{"formula": "V4GaSnC2", "sg": "P-6m2", "xc": "HSE12", "remark": "without LO-TO splitting", "ω_max(Γ) [cm-1]": 684}
{"formula": "HfPd2Mg", "sg": "P6_3/mmc", "xc": "PET-MAD-S 1.6 (machine-learned potential)", "remark": "without LO-TO splitting", "ω_max(Γ) [cm-1]": 311}
{"formula": "beryllium selenide", "sg": "P4_2/mnm", "case": "[001] axis strained by +2%, remaining dimensions unchanged", "experiment": "BeSe (F-43m): highest zone-centre phonon 501 cm⁻¹ (film, Raman scattering)", "xc": "PBEsol", "remark": "without LO-TO splitting", "ω_max(Γ) [cm-1]": 552}
{"formula": "W2AlC", "sg": "P63/mmc", "case": "-2.25% biaxial strain in the (10-10) plane, other dimensions held", "xc": "HSE06", "remark": "without LO-TO splitting", "ω_max(Γ) [cm-1]": 755}
{"formula": "C12H24MnN6O2S4", "sg": "P2_1/c", "xc": "MACE-MPA-0+D3(BJ) (machine-learned potential)", "remark": "without LO-TO splitting", "ω_max(Γ) [cm-1]": 3391}
{"formula": "C9H8BrNO", "sg": "P-1", "xc": "r2SCAN+D3(BJ)", "remark": "without LO-TO splitting", "ω_max(Γ) [cm-1]": 3220}
{"formula": "La3Al2VO9", "sg": "C2/m", "xc": "r2SCAN+U", "remark": "has imaginary modes; without LO-TO splitting", "ω_max(Γ) [cm-1]": 803}
{"formula": "Pt3Pd", "sg": "I4/mmm", "xc": "HSE06", "remark": "without LO-TO splitting", "ω_max(Γ) [cm-1]": 206}
{"formula": "Zr3CN2", "sg": "P-3m1", "xc": "PET-OMat-S (machine-learned potential)", "remark": "without LO-TO splitting", "ω_max(Γ) [cm-1]": 664}
{"formula": "perovskite strontium hafnium sulfide", "sg": "Pnma", "xc": "r2SCAN", "remark": "without LO-TO splitting", "ω_max(Γ) [cm-1]": 421}
{"formula": "MnFeB2", "sg": "Imm2", "xc": "PBEsol", "remark": "without LO-TO splitting", "ω_max(Γ) [cm-1]": 890}
{"formula": "Ni2ScTaO6", "sg": "R3", "xc": "r2SCAN+U", "remark": "without LO-TO splitting", "ω_max(Γ) [cm-1]": 778}
{"formula": "CoAl5", "sg": "P4/mmm", "xc": "PBEsol", "remark": "without LO-TO splitting", "ω_max(Γ) [cm-1]": 335}
{"formula": "BiLuO3", "sg": "R3c", "xc": "PBEsol", "remark": "without LO-TO splitting", "ω_max(Γ) [cm-1]": 610}
{"formula": "SrB2PtO6", "sg": "R-3", "case": "(11-20) biaxial strain, ε = +2%", "xc": "r2SCAN", "remark": "without LO-TO splitting", "ω_max(Γ) [cm-1]": 1270}
{"formula": "HgZn3S2Te2", "sg": "P3m1", "xc": "r2SCAN", "remark": "without LO-TO splitting", "ω_max(Γ) [cm-1]": 313}
{"formula": "HfNbRuZn", "sg": "I4/mmm", "case": "+2.25% shear deformation between [001] and [110]", "xc": "PBEsol", "remark": "without LO-TO splitting", "ω_max(Γ) [cm-1]": 217}
{"formula": "SrNbO3", "sg": "Pnma", "xc": "r2SCAN", "remark": "without LO-TO splitting", "ω_max(Γ) [cm-1]": 727}
{"formula": "C12H8Br2AgN4", "sg": "P-1", "xc": "rVV10", "remark": "without LO-TO splitting", "ω_max(Γ) [cm-1]": 3116}
{"formula": "bismuth tantalate", "sg": "Cm", "xc": "r2SCAN", "remark": "without LO-TO splitting", "ω_max(Γ) [cm-1]": 756}
{"formula": "TiMo2Mn", "sg": "F-43m", "xc": "PBEsol", "remark": "without LO-TO splitting", "ω_max(Γ) [cm-1]": 293}
{"formula": "HfTi3Zn2", "sg": "P4mm", "xc": "PBEsol", "remark": "without LO-TO splitting", "ω_max(Γ) [cm-1]": 283}
{"formula": "Sc2CdGa2", "sg": "P4/mbm", "xc": "SevenNet-l3i5 (machine-learned potential)", "remark": "without LO-TO splitting", "ω_max(Γ) [cm-1]": 234}
{"formula": "BiMgMnO6", "sg": "P-1", "xc": "r2SCAN+U", "remark": "without LO-TO splitting", "ω_max(Γ) [cm-1]": 661}